The first ionisation energy of gallium is 6.00 eV. The element germanium has a first ionisation energy of 7.90 eV. What is the first ionisation energy of arsenic? It is 9.79 eV. The first ionisation energy of the selenium atom is 9.75 eV. The element bromine has a first ionisation energy of 11.81 eV. For krypton, the first ionisation energy is 14.00 eV. What is the first ionisation energy of rubidium? It is 4.18 eV. The first ionisation energy of strontium is 5.69 eV. Yttrium's first ionisation energy is 6.22 eV. Zirconium has a first ionisation energy of 6.63 eV.